Simulation summary

Task: estimate the AM05 result for Mo (+1.5% uniaxial strain along [001]).
Answer: electronic DOS in a window of about ±0.2 eV centered on the Fermi energy 0.625 states/eV per atom, mean Fermi speed 7.900 10⁵ m/s, directionally averaged bare plasma frequency 8.737 eV, Drude ħω_p (ab-plane component) 8.765 eV, intraband plasma frequency ωp (E ∥ c) 8.679 eV and direction-averaged ρλ 5.939 10⁻¹⁶ Ω m²
Experiment gives Mo (Im-3m) a product of resistivity and mean free path of 6.2 10⁻¹⁶ Ω m² (film, 295 K, by Fuchs' model, Fuchs-Sondheimer fit of resistivity against thickness). Experiment gives unstrained Mo (Im-3m) a plasma energy of 7.46 eV (by Drude fit to optical constants), a plasma energy of 7.5 eV and a plasma energy of 7.2 eV (295 K, Drude fit).

Task: estimate the r²SCAN with HSE06 band edges result for Hf on Sm's site in Sm(SeO3)Cl (Pnma) (remark: further charges may be stable).
Answer: zero-phonon line (ZPL) for hole capture at q = -1 3.87 eV, lattice relaxation energy for hole capture by the -1 charge state 1.26 eV, avg. phonon energy (h⁺ capture at q = -1) 58 meV, classical activation barrier to radiationless hole capture at a centre of charge -1 1.34 eV, luminescence band maximum for radiative capture of a hole by the defect with charge -1 2.60 eV and emission FWHM at 300 K for hole capture in charge state -1 0.71 eV

Task: estimate the HSE06 result for a Mo self-interstitial (Mo_i) in powellite (CaMoO4).
Answer: (+2/+1) thermodynamic transition level above the valence band edge 3.05 eV, (+2/+1) thermodynamic transition level below the conduction band edge 2.01 eV, (+1/0) thermodynamic transition level above the valence band edge 3.84 eV and (+1/0) thermodynamic transition level below the conduction band edge 1.23 eV

Task: estimate the r2SCAN result for a neutral vacant C site (VC) in Nb2SnC MAX phase (C-rich).
Answer: formation enthalpy 2.2 eV

Q: What does PBEsol give for rhombohedral BaTiO3 (-1.6% biaxial strain in the (11-20) plane) (remark: without LO-TO splitting)?
A: The highest Γ-point phonon frequency is 499 1/cm.
Measurements on unstrained BaTiO3 (R3m) find a highest zone-centre phonon of 522 cm⁻¹ (single crystal, Raman scattering).

Task: estimate the r²SCAN with spin–orbit coupling result for ScIrGe (#62) (remark: The undoped crystal's own electrons and holes change the coefficient by 10 μV/K or more up to 10²¹ per cm³ at 300 K, up to 10²¹ at 600 K and up to 10²¹ at 900 K, and the second set's often at heavier doping and lower temperature too. Those values, of which some even have their sign reversed, hang on the overlap, and on giving electrons and holes the same relaxation time. HSE06 gives these bands no gap).
Answer: S_undoped(300 K) with DOS scattering 6 uV/K, S_undoped(600 K) with DOS scattering 6 uV/K and S_undoped(900 K) with DOS scattering 2 uV/K

Q: What does HSE06 give for HgGa2O4 (Pnma)?
A: The calculated VBM–CBM gap is 3.0 eV.

Task: estimate the r²SCAN with HSE06 band edges result for Si vacancy in β-Y2Si2O7 (C2/m) (in the growth that favours it most) (remark: further charges may be stable).
Answer: formation energy (charge +1, Fermi level at VBM) 4.39 eV, formation energy (charge 0, Fermi level at VBM) 6.86 eV, formation energy (charge -1, Fermi level at VBM) 9.62 eV, formation energy (charge -2, Fermi level at VBM) 12.63 eV, formation energy (charge -3, Fermi level at VBM) 16.30 eV and formation energy (charge -4, Fermi level at VBM) 19.81 eV